Computed values

| formula | symmetry | case | experiment | method | remark | result |
|---|---|---|---|---|---|---|
| rutile-type RuO₂ | - | +1.5% biaxial strain in the (001) plane | - | PBEsol | - | strain normal to the (001) plane -1.147 % |
| LaMn4Sn2 | P4/nmm | - | - | r2SCAN | - | density 6.59 g/cm³; energy above competing phases 18 meV/atom; cohesive energy 3.65 eV/atom; states at Fermi level 0.52 per eV per atom |
| TlHg₃O₂F₃ | C2 | - | - | HSE06 | - | computed least direct gap 3.11 eV |
| Al(OH)₃ | C2/m | no spin | - | r2SCAN+U+rVV10 | - | computed least direct gap 5.98 eV |
| RaAs₂O₆ | Fd-3m | - | - | r2SCAN | - | net magnetic moment 0.00 μB per atom |
| Hf₃ZrO₈ | Amm2 | +0.75% biaxial strain in the (001) plane | - | PBE | - | computed smallest direct gap 4.372 eV |
| KNO₃ | R3m | - | - | r2SCAN | - | computed least direct gap 3.61 eV |
| Y₃Bi₄O₈Cl₅ | P4mm | - | - | r2SCAN+rVV10 | - | formation energy -2.39 eV per atom |
| Sc₃InO | Pm-3m | - | - | PBEsol, at 300 K with vibrations | - | volume at 300 K with vibrations by PBEsol 17.18 Å³ per atom |
| rhombohedral Sb | R-3m | - | highest zone-centre phonon 149.2 cm⁻¹ (rhombohedral beta-phase (grey arsenic type), Raman spectroscopy) | PBEsol | without LO-TO splitting | highest zone-center phonon frequency 137 cm⁻¹ |
| TlSe-type TlInSe₂ | - | - | - | HSEsol | - | net magnetic moment 0.00 μB per atom |
| InTiTaO6 | P21/c | - | - | strained cells' levels (r2SCAN, without spin-orbit coupling) | - | holes' deformation potential 1.9 eV |
| Tl₂PdSnSe₄ | I4/mcm | - | - | r2SCAN | - | volume 28.0 Å³ per atom |
| NbNI | P4/nmm | - | - | r2SCAN+D4 | - | net magnetic moment 0.00 μB per atom |
| Fe₃B | P6₃22 | - | Fe3B (phase not stated): density 7.383 g/cm³ (X-ray) | r2SCAN | - | density 6.81 g/cm³; cohesive energy 4.95 eV/atom; states at Fermi level 0.662 per eV per atom |
| Ca₃IrCl₃ | Pm-3m | - | - | HSE06 | - | computed band gap 2.49 eV |
| In₂PAs | I-42d | - | - | PET-OMAD-S (machine-learned potential) | - | elastic constant C44 38.96 GPa; Poisson's ratio (Hill average) 0.292; Vickers hardness (empirical estimate) 4.320 GPa; longitudinal speed of sound in a polycrystal 4.328 km/s; transverse speed of sound in a polycrystal 2.345 km/s; elastic Debye temperature 260.4 K |
| ZrTaAl₂ | P4/mmm | - | - | PBEsol | - | elastic constant C33 184.0 GPa; elastic constant C44 114.3 GPa; Drude plasma energy (mean over directions) 5.321 eV; Drude plasma energy (in the basal plane) 5.290 eV; Drude plasma energy (along c) 5.382 eV; resistivity times mean free path, ρλ (mean over directions) 11.14 10⁻¹⁶ Ω m² |
| SbTeI | C2/m | - | SbTeI (Pnma): density 5.96 g/cm³ (298 K, X-ray) | r2SCAN+rVV10 | - | density 5.84 g/cm³; energy above competing phases -27 meV/atom; cohesive energy 2.51 eV/atom |
| Na₂TlNb₃O₉ | P3c1 | - | - | DD-r2SCANH with spin-orbit coupling | - | computed band gap 2.77 eV |
| willemite-II Si₃N₄ | - | carbon atom occupying a nitrogen lattice site (C_N), 6.25% C | - | revPBE | - | net spin moment of the cell 1 μB; largest spin moment on one atom 0.509 μB |
| 2H-SiC | - | at 3 GPa | - | PBE | - | lowest optical phonon at the zone centre (negative if imaginary) 256.8 cm⁻¹ |
| 20 µm zinc-blende AlGaN₂ layer doped at 2.8×10¹⁶ cm⁻³ | - | - | - | Quantum ESPRESSO (PBE) | - | breakdown voltage 662 V; log10 of the tunnelling current at breakdown -4.91 A/cm²; electrons' drift velocity at breakdown 0.976 10⁷ cm/s; holes' ionisation threshold 3.75 eV |
| perovskite CaPdH₃ | Pm-3m | - | - | PBEsol | - | rise of pressure for each kelvin at fixed volume and 300 K by PBEsol 3.10 MPa/K |
| CdNi₄Mn₇F₂₄ | P2 | - | - | r2SCAN+U | - | volume 12.4 Å³ per atom |
| ZrO₂ | P4₂/nmc | +1% uniaxial strain along [110] | unstrained ZrO2 (tetragonal, P42/nmc): band gap 5.8 eV | GW (G₀W₀@PBE) | - | computed band gap 5.41 eV |
| GaMoO₃ | R32 | - | - | r2SCAN+U+rVV10 | - | formation energy -2.05 eV per atom |
| YCoGa5 | P4/mmm | - | - | r2SCAN | - | shear modulus 61 GPa; Young's modulus 152 GPa |
| ZrTiNi₆ | P6₃/mmc | - | - | r2SCAN | - | density 8.42 g/cm³; energy above competing phases 14 meV/atom; cohesive energy 5.23 eV/atom; states at Fermi level 0.17 per eV per atom |
| Mg₂P₂Se₆ | R-3 | - | - | HSE06+D3 | - | net magnetic moment 0.00 μB per atom |
| LiMn4As3 | I-4m2 | - | - | r2SCAN | - | density 4.59 g/cm³; cohesive energy 3.38 eV/atom |
| B2AsSb | R3m | -0.75% uniaxial strain along [0001] | - | MACE-MPA-0 (machine-learned potential) | - | volume 16.1 Å³ per atom |